Simulation summary

ZnBaOS (Cmcm); DFT-HSE06; calculated minimum vertical gap between the valence and conduction bands: 3.63 eV
SnS (R3m); DFT-HSE06; calculated minimum vertical gap between the valence and conduction bands: 0.28 eV [experiment: SnS (orthorhombic puckered-layer (Pmcn), Pnma): smallest direct gap 1.28 eV (300 K, polarized reflection/transmission)]